{"formula": "Ni9Y2Sr", "sg": "R-3m, rhombohedral", "xc": "DFT-r2SCAN", "electronic density of states at the Fermi level N(EF) [per eV per atom]": 0.72}
{"formula": "Li2Cs2GeO4", "sg": "P-1, triclinic", "measured": "volume = 16.72 Å³/atom (diffraction)", "xc": "r2SCAN, at 300 K with vibrations", "mean atomic volume at T = 300 K (r²SCAN, lattice vibrations included) [Å3/atom]": 17.11}
{"formula": "Rb2HfSe3", "sg": "Cmcm", "xc": "DFT-HSE06", "computed smallest direct gap [eV]": 2.29, "bandgap calculated with spin–orbit coupling (SOC) [eV]": 2.26, "computed direct gap Eg,dir with spin-orbit coupling included [eV]": 2.26}
{"formula": "BaTaP2O8", "sg": "C2/m, monoclinic", "xc": "DFT-r2SCAN", "largest local spin moment inside an integration sphere [Bohr magnetons]": 0.38}
{"formula": "AgCuY2O4", "sg": "P-3m1, trigonal", "case": "superlattice, 2/2 stacking", "xc": "BEEF-vdW", "V/N [Å3/atom]": 16.5}
{"formula": "YIrGa2", "sg": "Cmcm", "xc": "DFT-r2SCAN", "elastic constant C44 [GPa]": 56.6, "elastic constant C55 [GPa]": 79.5, "elastic constant C66 [GPa]": 15.0}
{"formula": "Pd7Al", "sg": "Fm-3m", "xc": "DFT-PBEsol", "Poisson's ratio (Hill)": 0.359, "isotropic aggregate VP [km s⁻¹]": 5.034, "aggregate shear-wave velocity VS [km s⁻¹]": 2.362, "elastic Debye temperature θD [K]": 325.3}
{"formula": "KFeH2P2O6", "sg": "P6_3mc, hexagonal", "xc": "r2SCAN+U", "splitting between the top valence band and the next same-spin band [eV]": 0.00}